| formula | symmetry | system | experiment | theory | remark | result |
|---|---|---|---|---|---|---|
| tungsten vanadium carbide WVC | I-4m2, tetragonal | - | - | PET-OMAD-S (machine-learned potential) | - | elastic stiffness c44 78.59 GPa; ν (Hill average) 0.324; longitudinal wave speed c_L in a polycrystal 5.501 km/s; polycrystalline transverse sound velocity 2.810 km/s; Debye temperature derived from elastic moduli 413.6 K |
| L21 ScCu2In | - | - | - | LDA | - | elastic stiffness c44 85.21 GPa; ν (Hill average) 0.305; longitudinal wave speed c_L in a polycrystal 5.009 km/s; polycrystalline transverse sound velocity 2.651 km/s; Debye temperature derived from elastic moduli 356.7 K |
| CdAg intermetallic | Pm-3m, cubic | - | - | PBEsol | - | elastic stiffness c44 59.08 GPa; ν (Hill average) 0.400 |
| InAu2Sb | P-6m2 | - | - | PET-MAD-S 1.6 (machine-learned potential) | - | elastic stiffness c44 26.51 GPa; ν (Hill average) 0.365; longitudinal wave speed c_L in a polycrystal 3.184 km/s; polycrystalline transverse sound velocity 1.467 km/s; Debye temperature derived from elastic moduli 173.9 K |
| zinc-blende InP | F-43m | at 4 GPa | InP (F-43m) at ambient pressure: Debye temperature = 422 K (300 K, calorimetric); InP (zinc-blende, F-43m) at ambient pressure: C44 = 44.2 GPa (single crystal, 298 K, average of three measurements, ultrasound velocity); InP (zincblende, F-43m): Poisson's ratio = 0.37 (single crystal, 300 K, stress and strain within (111) plane, derived from measured elastic constants, ultrasound velocity); InP (zincblende, F-43m) at ambient pressure: longitudinal speed of sound = 5.13 km/s (300 K), transverse speed of sound = 3.103 km/s (300 K, one of two shear modes) | PBEsol | - | elastic stiffness c44 43.61 GPa; ν (Hill average) 0.334; longitudinal wave speed c_L in a polycrystal 5.023 km/s; polycrystalline transverse sound velocity 2.509 km/s; Debye temperature derived from elastic moduli 290.4 K |
| ordered Hg0.5Zn0.5Te | P3m1, trigonal | - | - | PBEsol | - | elastic stiffness c44 14.79 GPa; ν (Hill average) 0.329; longitudinal wave speed c_L in a polycrystal 3.119 km/s; polycrystalline transverse sound velocity 1.575 km/s; Debye temperature derived from elastic moduli 167.0 K |
| D022 TiAl3 | - | - | C44 = 92 GPa (tetragonal, single crystal), Poisson's ratio = 0.196 (ultrasonic pulse echo), Debye temperature = 681 K (single crystal, 295 K, from elastic constants, ultrasonic velocities) | EAM (force field) | doubtful: it relaxed to a cell whose proportions differ from the given one's by over 8% | elastic stiffness c44 24.45 GPa; ν (Hill average) 0.316; longitudinal wave speed c_L in a polycrystal 4.922 km/s; polycrystalline transverse sound velocity 2.552 km/s; Debye temperature derived from elastic moduli 330.3 K |
| TiRuAgGa intermetallic | I-4m2, tetragonal | lattice parameters set to TiRuAgAl values | - | PET-MAD-S 1.6 (machine-learned potential) | - | elastic stiffness c44 63.28 GPa; ν (Hill average) 0.378 |
| TaNb | Pm-3m | - | - | PBE | - | elastic stiffness c44 47.64 GPa; free-carrier plasma energy averaged over all directions 8.874 eV; mean ρ_0 × λ over crystal directions 4.099 10⁻¹⁶ Ω m²; ν (Hill average) 0.375; longitudinal wave speed c_L in a polycrystal 4.481 km/s; polycrystalline transverse sound velocity 2.003 km/s |
| delafossite CuAlO2 | R-3m, rhombohedral | - | - | PBEsol | - | elastic stiffness c44 38.40 GPa; ν (Hill average) 0.303; longitudinal wave speed c_L in a polycrystal 7.554 km/s; polycrystalline transverse sound velocity 4.014 km/s; Debye temperature derived from elastic moduli 621.4 K |
| MgGeO3 ilmenite | - | - | longitudinal speed of sound = 7.97 km/s (ilmenite structure, polycrystal), transverse speed of sound = 4.21 km/s (ilmenite structure, polycrystal) | PBEsol | - | elastic stiffness c44 85.62 GPa; maximum zone-centre phonon frequency ω_max of the modelled cell 686.3 cm⁻¹; ν (Hill average) 0.264; longitudinal wave speed c_L in a polycrystal 7.947 km/s; polycrystalline transverse sound velocity 4.502 km/s; Debye temperature derived from elastic moduli 697.0 K |
| TiLi2Al intermetallic | Fm-3m, cubic | - | - | optB88-vdW | - | elastic stiffness c44 72.34 GPa; ν (Hill average) 0.194; longitudinal wave speed c_L in a polycrystal 6.901 km/s; polycrystalline transverse sound velocity 4.253 km/s; Debye temperature derived from elastic moduli 569.7 K |
| lithium silver oxide LiAgO | P-42m, tetragonal | - | - | SevenNet-0 (machine-learned potential) | - | elastic stiffness c44 3.80 GPa |
| zircon-type LuVO4 | I4_1/amd, tetragonal | - | - | PBEsol | - | elastic stiffness c44 46.49 GPa; maximum zone-centre phonon frequency ω_max of the modelled cell 905.5 cm⁻¹; ν (Hill average) 0.334; longitudinal wave speed c_L in a polycrystal 5.906 km/s; polycrystalline transverse sound velocity 2.946 km/s; Debye temperature derived from elastic moduli 421.9 K |
| Be | P6_3/mmc, hexagonal | under 1.5 GPa | Be (P63/mmc) at ambient pressure: C44 = 162.2 GPa (single crystal, 300 K), Poisson's ratio = 0.08 (I-70-A optical grade), longitudinal speed of sound = 12890 m/s, or 12.89 km/s (293 K), transverse speed of sound = 8.71 km/s, Debye temperature = 1390 K | PET-OMAD-S (machine-learned potential) | - | elastic stiffness c44 152.8 GPa; ν (Hill average) 0.100; longitudinal wave speed c_L in a polycrystal 12.67 km/s; polycrystalline transverse sound velocity 8.448 km/s; Debye temperature derived from elastic moduli 1391 K |
| ilmenite NaNbO3 | - | - | - | PET-OMAD-S (machine-learned potential) | - | elastic stiffness c44 27.13 GPa; maximum zone-centre phonon frequency ω_max of the modelled cell 759.6 cm⁻¹; ν (Hill average) 0.292; longitudinal wave speed c_L in a polycrystal 5.556 km/s; polycrystalline transverse sound velocity 3.012 km/s; Debye temperature derived from elastic moduli 426.7 K |
| Ge3C | P-4m2 | - | - | PET-OMAD-S (machine-learned potential) | - | elastic stiffness c44 78.38 GPa; ν (Hill average) 0.265; H_V (empirical estimate) 8.673 GPa; longitudinal wave speed c_L in a polycrystal 5.625 km/s; polycrystalline transverse sound velocity 3.179 km/s; Debye temperature derived from elastic moduli 411.1 K |
| TaNbMo2 | Fm-3m | - | - | r2SCAN | - | elastic stiffness c44 59.00 GPa; free-carrier plasma energy averaged over all directions 8.094 eV; mean ρ_0 × λ over crystal directions 6.775 10⁻¹⁶ Ω m²; ν (Hill average) 0.348; longitudinal wave speed c_L in a polycrystal 5.394 km/s; polycrystalline transverse sound velocity 2.603 km/s |
| geikielite (MgTiO3) | R-3, rhombohedral | under 5 GPa | MgTiO3 (R-3) at ambient pressure: Debye temperature = 687 K (from elastic constants, from the density and sound velocities measured by Liebermann); MgTiO3 (ilmenite structure, R-3) at ambient pressure: longitudinal speed of sound = 8.38 km/s (polycrystal), transverse speed of sound = 4.49 km/s (polycrystal) | PET-OMAD-S (machine-learned potential) | - | elastic stiffness c44 90.12 GPa; ν (Hill average) 0.292; longitudinal wave speed c_L in a polycrystal 8.832 km/s; polycrystalline transverse sound velocity 4.789 km/s; Debye temperature derived from elastic moduli 740.7 K |
| InAuPdGe | P3m1 | - | - | SevenNet-0 (machine-learned potential) | doubtful: it relaxed to a cell whose proportions differ from the given one's by over 8% | elastic stiffness c44 14.34 GPa; ν (Hill average) 0.448 |
| indium gallium antimonide InGa2Sb3 | I-4m2, tetragonal | - | - | PET-OMAD-S (machine-learned potential) | - | elastic stiffness c44 29.86 GPa; ν (Hill average) 0.283; H_V (empirical estimate) 3.453 GPa; longitudinal wave speed c_L in a polycrystal 3.662 km/s; polycrystalline transverse sound velocity 2.016 km/s; Debye temperature derived from elastic moduli 214.2 K |
| shandite Ni3Pb2S2 | - | - | - | PET-OMAD-S (machine-learned potential) | - | elastic stiffness c44 33.95 GPa; ν (Hill average) 0.337; longitudinal wave speed c_L in a polycrystal 3.314 km/s; polycrystalline transverse sound velocity 1.644 km/s; Debye temperature derived from elastic moduli 212.5 K |
| TiNiSb | F-43m | - | - | PBEsol | - | elastic stiffness c44 63.09 GPa; ν (Hill average) 0.302; longitudinal wave speed c_L in a polycrystal 5.484 km/s; polycrystalline transverse sound velocity 2.923 km/s; Debye temperature derived from elastic moduli 379.0 K |
| TiVB2 | P4/mmm | - | - | MACE-MPA-0 (machine-learned potential) | - | elastic stiffness c44 97.39 GPa; ν (Hill average) 0.249; longitudinal wave speed c_L in a polycrystal 9.561 km/s; polycrystalline transverse sound velocity 5.527 km/s; Debye temperature derived from elastic moduli 830.0 K |